First-principles data

formula  symmetry  case  experiment  method  remark  energy of formation [eV per atom]
beta-trisilicon tetranitride  -  initial structure: P63/m  formation enthalpy -828 kJ/mol (powder, 298.15 K, fluorine combustion calorimetry)  r²SCAN  -  -1.33
Ta$_2$BeO$_6$  P4$_2$/mnm, no. 136  -  -  r²SCAN  -  -2.88
In$_2$La$_4$O$_9$  C2/m, no. 12  -  -  r²SCAN  -  -3.04
MnAcGe  P4/nmm, no. 129  -  -  r²SCAN  -  -0.60
Rb2AgScCl6  Fm-3m  -  -  r2SCAN+rVV10  -  -2.12
YbBrF  P4/nmm, no. 129  -  -  r2SCAN+rVV10  -  -3.19
InMg$_2$  Pnma, no. 62  -  -  r²SCAN  -  -0.12
GaSb  Pa-3  -  GaSb (F-43m): formation enthalpy -41.9 kJ/mol  r²SCAN  doubtful: it includes the strain energy of another functional's geometry  -0.10
UAgCaCl$_6$  P$\bar{6}$, no. 174  -  -  r2SCAN+rVV10  -  -2.13
InCu$_2$Ti$_2$  P4/mbm, no. 127  -  -  r²SCAN  -  -0.19
Hf$_5$O$_7$F$_6$  Pmma, no. 51  -  -  HSE  -  -3.74
Na$_3$SbSe$_3$  P2$_1$3, no. 198  -  -  r2SCAN+rVV10  -  -0.99
Zn$_2$SbI  P$\bar{4}$m2, no. 115  -  -  r2SCAN+rVV10  -  -0.23
TiV2B6  R-3m  -  -  GGA-PBE  -  -0.84
HgCu$_2$SiTe$_4$  P$\bar{4}$2m, no. 111  -  -  r2SCAN+rVV10  -  -0.09
Sn3SiO8  Immm  -  -  GGA-PBEsol  -  -1.95
BiGd$_4$O$_4$Br  P4$_2$/mmc, no. 131  -  -  r2SCAN+rVV10  -  -3.08
Ni$_2$K$_5$F$_{12}$  R3m, no. 160  -  -  r2SCAN+U  -  -2.50
GaNi$_4$La  P$\bar{6}$m2, no. 187  -  -  r²SCAN  -  -0.37
MoVAlO$_7$  P2$_1$, no. 4  -  -  r²SCAN  -  -2.50
AlBaGeH  P3m1, no. 156  -  -  r²SCAN  -  -0.64
layered lithium cobalt dioxide  -  -  formation enthalpy -678.1 kJ/mol (powder, 298 K, high-temperature oxide melt drop solution calorimetry)  r2SCAN+U  -  -1.70
orthorhombic nickel monogermanide  Pnma, no. 62  -  -  GGA-PBEsol  doubtful: it includes the strain energy of another functional's geometry  -0.37
ordered Sn$_{0.25}$Ge$_{0.375}$Si$_{0.375}$  P3m1, no. 156  -  -  r²SCAN  -  0.10
Ti3AlGe  Pm-3m  -  -  GGA-PBEsol  -  0.25
IrOsThSi$_2$  P4/nmm, no. 129  -  -  r²SCAN  -  -0.98
CrMnRbS$_2$  I$\bar{4}$m2, no. 119  -  -  r²SCAN  -  -0.81
Ni$_2$Y  P6/mmm, no. 191  -  -  GGA-PBE  -  -0.39
AgSe$_2$  Pa$\bar{3}$, no. 205  -  -  r²SCAN  -  -0.09
PtThGe  I4$_1$md, no. 109  -  -  r²SCAN  -  -1.17
KMgH3  Pm-3m  -  -  r²SCAN  -  -0.36
Ga$_2$NiSc  Cmcm, no. 63  -  -  r²SCAN  -  -0.69